Formula, Symmetry, Case, Method, Remark, Result, experiment
tetragonal titanium copper silicide TiCu2Si, #123, -, DFT-HSE06, doubtful: it relaxed to a cell whose proportions differ from the given one's by over 8%, lowest zone-center optical phonon frequency (negative if imaginary) 115.5 cm⁻¹, -
Lu5Sb3S, P63/mcm, -, PET-OMAD-S (machine-learned potential), -, lowest zone-center optical phonon frequency (negative if imaginary) 41.05 cm⁻¹, -
cubic Nb-Ru-Ga compound NbRu2Ga, #225, lattice fixed to that of VRu2Ga, HISS, -, lowest zone-center optical phonon frequency (negative if imaginary) 250.6 cm⁻¹, -
cubic Pd-Zn compound Pd3Zn, #221, -, DFT-HSE06, -, lowest zone-center optical phonon frequency (negative if imaginary) 131.6 cm⁻¹, -
hexagonal WSi2, P6222, -, DFT (LDA), -, lowest zone-center optical phonon frequency (negative if imaginary) 157.5 cm⁻¹, -
trigonal TiPtS2Se2, #156, -, rVV10, -, lowest zone-center optical phonon frequency (negative if imaginary) 31.10 cm⁻¹, -
rhombohedral strontium copper silver arsenide Sr3CuAg2As3, #155, "-3% (10-10) biaxial strain, out-of-plane dimension fixed", PET-OMAD-S (machine-learned potential), -, lowest zone-center optical phonon frequency (negative if imaginary) 61.53 cm⁻¹, -
orthorhombic Au-Ag-Sn compound Au4AgSn3, #25, -, DFT-PBEsol, -, lowest zone-center optical phonon frequency (negative if imaginary) 24.73 cm⁻¹, -
orthorhombic gadolinium scandium oxide GdScO3, #62, +3% uniaxial deformation along [100], DFT-r2SCAN, -, lowest zone-center optical phonon frequency (negative if imaginary) 81.29 cm⁻¹, -
tetragonal TiSiO4, #82, -, DFT-PBEsol, -, "lowest zone-center optical phonon frequency (negative if imaginary) 20.05 cm⁻¹; average high-frequency dielectric constant 2.598; n_avg (long-wavelength limit, mean over directions) 1.612; optical anisotropy Δn (ne − no) 0.000", -
triclinic BaB2SiS6, #1, -, PET-MAD-S 1.6 (machine-learned potential), -, lowest zone-center optical phonon frequency (negative if imaginary) 78.81 cm⁻¹, -
2H-SnS2, -, -, rVV10, -, lowest zone-center optical phonon frequency (negative if imaginary) 183.0 cm⁻¹; isotropic average of the lattice thermal conductivity tensor at 300 K 7.766 W/m·K; κph(300 K) perpendicular to the c axis 10.57 W/m·K; orientation-averaged phonon thermal conductivity at 300 K for isotopically pure material 7.893 W/m·K, "SnS2 (P-3m1): thermal conductivity = 3.45 W/(m K) (nanostructure, 16 nm, in the basal plane, 295 K, microfabricated thermoelectric measurement platform)"
AuSO4, I-4, -, DFT-PBEsol, -, lowest zone-center optical phonon frequency (negative if imaginary) -40.81 cm⁻¹, -
tetragonal Bi3S3O2, #139, +3% uniaxial deformation along [100], r2SCAN+D3(BJ), -, lowest zone-center optical phonon frequency (negative if imaginary) -45.78 cm⁻¹, -
tetragonal Sc-Ru-Pt compound Sc2RuPt, #123, -, vdW-DF-cx, -, lowest zone-center optical phonon frequency (negative if imaginary) 126.1 cm⁻¹, -
tilasite (CaMgAsO4F), -, -, DFT-r2SCAN, -, "lowest zone-center optical phonon frequency (negative if imaginary) 53.73 cm⁻¹; average high-frequency dielectric constant 2.812; n_avg (long-wavelength limit, mean over directions) 1.677", "refractive index = 1.66 (tilasite, single crystal, at 589 nm, single listed index)"
trigonal PbSi3Ge4, #156, -, PET-OMat-S (machine-learned potential), -, lowest zone-center optical phonon frequency (negative if imaginary) 32.84 cm⁻¹, -
orthorhombic Al5N3PAs, #44, -, PET-OMAD-S (machine-learned potential), -, lowest zone-center optical phonon frequency (negative if imaginary) 76.45 cm⁻¹, -
MnFe2, Cmcm, -, DFT-r2SCAN, -, lowest zone-center optical phonon frequency (negative if imaginary) 167.0 cm⁻¹, -
tetragonal Mg2PbSiSb4, #82, +0.8% isotropic strain within the (001) plane, DFT-r2SCAN, -, lowest zone-center optical phonon frequency (negative if imaginary) 43.52 cm⁻¹, -
tetragonal Ca-Li-Bi compound CaLiBi, #139, lattice fixed to that of CaMgBi, PET-OMAD-S (machine-learned potential), -, lowest zone-center optical phonon frequency (negative if imaginary) 46.04 cm⁻¹, -
tetragonal Ta-Ir compound Ta8Ir, #139, lattice fixed to that of V8Ir, DFT-r2SCAN, -, lowest zone-center optical phonon frequency (negative if imaginary) 136.1 cm⁻¹, -
KAg2InCl6, R-3, -, DFT-PBEsol, -, "lowest zone-center optical phonon frequency (negative if imaginary) 31.76 cm⁻¹; average high-frequency dielectric constant 3.112; n_avg (long-wavelength limit, mean over directions) 1.764", -
orthorhombic ScCuSnSe2Te, #63, -, PET-OMat-S (machine-learned potential), -, lowest zone-center optical phonon frequency (negative if imaginary) -30.97 cm⁻¹, -
Hf2TiN, Cmmm, -, DFT-PBEsol, -, lowest zone-center optical phonon frequency (negative if imaginary) 117.6 cm⁻¹, -
trigonal ordered CsYS1.5Te0.5, #156, "-4.5% (0001) biaxial strain, out-of-plane dimension fixed", DFT-r2SCAN, -, "lowest zone-center optical phonon frequency (negative if imaginary) 43.90 cm⁻¹; average high-frequency dielectric constant 5.539; n_avg (long-wavelength limit, mean over directions) 2.353", -
tetragonal ordered Sc0.125Ga0.75Al0.125N, #111, -, DFT-r2SCAN, -, lowest zone-center optical phonon frequency (negative if imaginary) 141.5 cm⁻¹; isotropic average of the lattice thermal conductivity tensor at 300 K 75.37 W/m·K; κph(300 K) perpendicular to the c axis 78.05 W/m·K; lattice thermal conductivity parallel to c (300 K) 70.01 W/m·K; orientation-averaged phonon thermal conductivity at 300 K for isotopically pure material 80.07 W/m·K, -
orthorhombic Ti-Rh compound TiRh5, #65, at 15 gigapascals, PET-MAD-S 1.6 (machine-learned potential), -, lowest zone-center optical phonon frequency (negative if imaginary) 151.7 cm⁻¹, -
orthorhombic calcium scandium carbide Ca2ScC3, #71, -, DFT-PBEsol, -, lowest zone-center optical phonon frequency (negative if imaginary) 117.8 cm⁻¹, -
tetragonal scandium indium nitride Sc2InN3, #139, at 5 gigapascals, DFT-PBEsol, -, lowest zone-center optical phonon frequency (negative if imaginary) 135.5 cm⁻¹; isotropic average of the lattice thermal conductivity tensor at 300 K 20.15 W/m·K; κph(300 K) perpendicular to the c axis 23.15 W/m·K; orientation-averaged phonon thermal conductivity at 300 K for isotopically pure material 20.18 W/m·K, -
monoclinic BClBrI, #11, -, r2SCAN+D3(BJ), -, lowest zone-center optical phonon frequency (negative if imaginary) 22.08 cm⁻¹, -
cubic silver copper silicide AgCuSi, #216, -, DFT-PBEsol, -, lowest zone-center optical phonon frequency (negative if imaginary) 139.7 cm⁻¹; λep 0.403; electron mean free path at 300 K 11.08 nm, -